First-principles data

Crystal, Space group, Case, Method, Remark, Result, measured
double perovskite NaBa₂IO₆, -, -, r²SCAN, -, centroid of the Na-projected phonon DOS 236 cm-1; centroid of the Ba-projected phonon DOS 99 cm-1; centroid of the I-projected phonon DOS 279 cm-1; centroid of the O-projected phonon DOS 412 cm-1, -
cubic Ti₃AlC, Pm-3m, -, GGA-PBEsol, -, density of states within about 0.2 eV of the Fermi energy 0.586 states/eV per atom; Hill-averaged shear modulus G_H 107.9 GPa; Hill-averaged Young's modulus 265.2 GPa; elastic tensor component C11 346.0 GPa; elastic tensor component C12 71.12 GPa; elastic tensor component C44 91.76 GPa, "shear modulus = 83.4 GPa (powder), Young's modulus = 208.9 GPa (powder)"
orthorhombic CsAuTe, Pmma, -, r2SCAN+rVV10, -, calculated smallest direct gap 1.39 eV; calculated E_g^SOC 1.26 eV, -
trigonal BiB₂O₄(OH), P3₁, -, r²SCAN, -, dimensionless Fröhlich coupling strength for electrons 4.09; binding energy of the electron polaron 230 meV; effective mass of the electron polaron 3.7 m0; hole–LO-phonon Fröhlich coupling α_h 6.28; mean energy of the longitudinal polar phonons 53 meV, -
Ba2GeSe4, P21/m, "(001) surface, ending in Ba over Se, from the bulk band edges", HSE06, -, surface electron affinity (EA) 2.12 eV, -
rhombohedral RaMoF₆, R-3m, "sulfur substituting for fluorine (S_F), 1 in 18", r2SCAN0, -, net spin magnetisation per cell 5 μB; largest atomic spin magnetic moment 1.266 μB, -
Sc2SbTe, P-6m2, -, r²SCAN, -, 300 K lattice-scattering resistivity in the basal plane 26.96 uOhm cm; c-axis ρ_e-ph at 300 K 17.33 uOhm cm; λ_e-ph 0.182; electron MFP at 300 K 10.13 nm, -
BaNiPb2, Cmcm, -1% uniaxial strain along [100], r²SCAN, -, lattice constant a 4.905 Å; lattice constant b 18.97 Å; length of lattice vector c 4.847 Å; volumetric mass density 8.992 g/cm³; mean NN distance 2.871 Å; minimum first-shell distance around Ba 3.608 Å, -
ZrAsO4, Cm, at 600 K, r²SCAN, -, lattice thermal conductivity κ_L of an individual 100 nm crystallite along the a axis 2.1 W/m-K; intragranular κ_lat along the b axis (grain size 100 nm) 2.7 W/m-K; κ_L along c in a single 100 nm grain 1.4 W/m-K, -
monoclinic BaZrSiO₅, C2/c, -, HSE06, -, calculated smallest direct gap 5.85 eV; calculated E_g^SOC 5.64 eV, -
ω-Zr, P6/mmm, "(0001) surface, ending in Zr over 2 Zr and, on the other side, ending in 2 Zr over Zr", r²SCAN, -, γ_avg 1.94 J/m^2; mean direction-averaged surface stress (tensile positive) 1.3 N/m, "Zr (α (hcp), P63/mmc): mean surface energy = 1.9 J/m²"
monoclinic CsCuHfTeSe₂, P2₁/m, -, r2SCAN+rVV10, -, E_form -1.18 eV per atom, -
cubic cobalt disilicide (110) on orthorhombic bismuth vanadate (010), -, -, r2SCAN+rVV10, this method failed a lab check: work of separation, interfacial work of separation 1.13 J/m^2, -
Ga6AlSb7, Imm2, "Zn substituting for Ga (site 2 of 3), 1 in 12", MACE-MPA-0 (machine-learned potential), -, substitution energy E_sub 0.21 eV, -
elpasolite Cs₂NaScBr₆, Fm-3m, -, r2SCAN+rVV10, -, number of electrons in occupied 5p states per Cs atom 6.0; occupied Cs 5p band center relative to the valence band maximum -6.53 eV; number of electrons in occupied 3d states per Sc atom 1.6; number of electrons in occupied 4p states per Br atom 5.6; occupied Br 4p band center relative to the valence band maximum -1.27 eV, -
Ag2CuSbTe4, I-42m, neutral Cu vacancy, r2SCAN+rVV10, -, ΔM_tot per vacancy 0.00 μB, -
monoclinic BaBiAlO₄, P2₁/m, -, r²SCAN, -, one-dimensional r.m.s. amplitude of vibration of barium atoms at 0 K 0.040 Å; one-dimensional r.m.s. amplitude of vibration of bismuth atoms at 0 K 0.035 Å; one-dimensional r.m.s. amplitude of vibration of aluminum atoms at 0 K 0.047 Å; one-dimensional r.m.s. amplitude of vibration of oxygen atoms at 0 K 0.065 Å, -
Cd3PFI2, Pm, -, optB88-vdW, -, mean atomic volume 33.6 A^3/atom, -
tetragonal CdSnSb₂, I-42d, -2.4% biaxial strain in the (100) plane, PET-MAD-S 1.6+D3(BJ) (machine-learned potential), -, min. optical phonon freq. at Γ (imag. as negative) 35.65 cm-1, -
tetragonal Sc₃RhAu₂, P4/mmm, "(101) slab, 9.4 Å film", PET-OMat-S (machine-learned potential), -, specific surface energy 1.32 J/m^2, -
orthorhombic ordered Sr₀.₅Ca₀.₅SnO₃, Pmc2₁, -, r²SCAN, -, electron-phonon coupling strength calculated with r2SCAN for 0.05 added electrons per atom 0.41; r2SCAN logarithmically averaged phonon energy ħω_log with 0.05 added electrons per atom 37.7 meV; r2SCAN superconducting transition temperature from anisotropic theory with 0.05 added electrons per atom 1.7 K; T_c at 0.05 e/atom electron doping (r2SCAN) 1.8 K, -
monoclinic Ag₂CdSiS₃Te, Cm, +1.6% biaxial strain in the (001) plane, r²SCAN, -, effective mass of electrons 0.18 m0, -
orthorhombic Sr₂BN₂F, Pnma, -, r²SCAN, -, pressure shift rate of the highest-frequency vibrational mode 9.8 cm-1/GPa; Grüneisen constant of the highest-frequency vibration 0.40; lowest Grüneisen parameter among modes from 50 cm-1 upward -1.4; incompressibility 73 GPa, -
AgCuCdSiTe4, I-4, electrons, HSE06+SOC, -, maximum power factor per unit relaxation time (PF/τ) for Seebeck magnitudes ≥ 100 μV/K at 300 K 4.4 ×10¹⁰ W/(m K² s), -
Cu4CrS4, I-42m, -, r²SCAN, -, Cr–S nearest-neighbor distance 2.24 Å; Cu–S nearest-neighbor distance 2.30 Å, -
Al₀.₆₅Si₀.₃₅O₁.₆₈ glass, -, -, r2SCAN+rVV10, a learned potential made the glass; this method failed its lab check; its conductivities tend to be low, κ_AF(300 K) 1.19 W/m-K; heat diffusivity at 300 K 0.542 mm²/s, -
rhombohedral FePt₂Au, R-3m, -, r²SCAN, -, bare plasma frequency ω_pl 6.17 eV; square root of the mean-square Fermi velocity 6.21 ×10⁵ m/s; ρ_0 × λ 8.71 ×10⁻¹⁶ Ω m²; lowest Drude plasma frequency 3.25 eV; largest principal value of ω_p 7.20 eV; ρλ along the most favorable axis 6.68 ×10⁻¹⁶ Ω m², -
monoclinic AgZn₂GaSe₄, Pm, -, r²SCAN, -, bulk elastic modulus 57 GPa, -
tetragonal TiNbPd, P4/nmm, -, r²SCAN, -, DOS at the Fermi level 0.89 per eV per atom, -
monoclinic La₄PtTeSe₂, P2/m, -, r2SCAN+rVV10, -, shear modulus μ 30.1 GPa; modulus of elasticity in tension 78.4 GPa; Poisson ratio 0.30; volumetric mass density 7.25 g/cm³; bulk modulus of elasticity 66.2 GPa; universal anisotropy 1.2, -
tetragonal ScHfAl, I4mm, -, r²SCAN, -, DOS at the Fermi level 0.69 per eV per atom, -
LaYIrGa, -, "(010) film, about 10 Å thick (on the ordered crystal's own axes), with In for the outermost Ga", HISS+SOC, -, calculated bandgap energy 0.00 eV, -